* PdSn4 (space group P4/nbm): r2SCAN energy above the convex hull 73 meV per atom, cohesive energy per atom 3.56 eV per atom, electronic DOS g(EF) 0.43 per eV per atom, bare linear specific-heat coefficient γb 5.05 mJ/(mol K²), crystallographic density Dx 7.93 g/cm^3, E_form (SOC) -0.124 eV per atom; vs measured: PdSn4 (Aea2): Sommerfeld coefficient = 7 mJ/(mol K²) (at low temperatures, by relaxation calorimetry, on a single crystal); PdSn4 (Ccce): formation enthalpy = -135 kJ/mol
* hcp cobalt (Co) (space group P6₃/mmc), uniaxial [11̄00] strain of -0.8%: PBEsol+DMFT γel 12.29 mJ/(mol K²); vs measured: unstrained Co (P63/mmc): Sommerfeld coefficient = 4.73 mJ/(mol K²) (low-temperature specific heat)
* MoSi₂C₃ (space group P3m1): PBEsol+DMFT γel 3.486 mJ/(mol K²)
* YSc₆Mg intermetallic (space group P6̄m2): r2SCAN energy above the convex hull 88 meV per atom, cohesive energy per atom 3.69 eV per atom, electronic DOS g(EF) 0.88 per eV per atom, bare linear specific-heat coefficient γb 16.56 mJ/(mol K²), crystallographic density Dx 3.08 g/cm^3
* YMgTe₂ (yttrium magnesium telluride) (space group Amm2): r²SCAN+rVV10 energy above the convex hull 66 meV per atom, cohesive energy per atom 4.05 eV per atom, electronic DOS g(EF) 0.15 per eV per atom, bare linear specific-heat coefficient γb 1.36 mJ/(mol K²), crystallographic density Dx 5.35 g/cm^3, E_form (SOC) -1.252 eV per atom
* ScTi intermetallic (space group Pmmn): r2SCAN energy above the convex hull 78 meV per atom, cohesive energy per atom 4.28 eV per atom, electronic DOS g(EF) 0.92 per eV per atom, bare linear specific-heat coefficient γb 4.32 mJ/(mol K²), crystallographic density Dx 3.69 g/cm^3
* MnTi₃Te₆ (manganese titanium telluride) (space group R3̄): r2SCAN energy above the convex hull 12 meV per atom, cohesive energy per atom 3.88 eV per atom, electronic DOS g(EF) 0.49 per eV per atom, bare linear specific-heat coefficient γb 11.5 mJ/(mol K²), crystallographic density Dx 6.09 g/cm^3, E_form (SOC) -0.783 eV per atom
* YNi₂P₂ (yttrium nickel phosphide) (space group P4/nmm): r2SCAN energy above the convex hull 30 meV per atom, cohesive energy per atom 5.10 eV per atom, electronic DOS g(EF) 0.30 per eV per atom, bare linear specific-heat coefficient γb 3.55 mJ/(mol K²), crystallographic density Dx 6.28 g/cm^3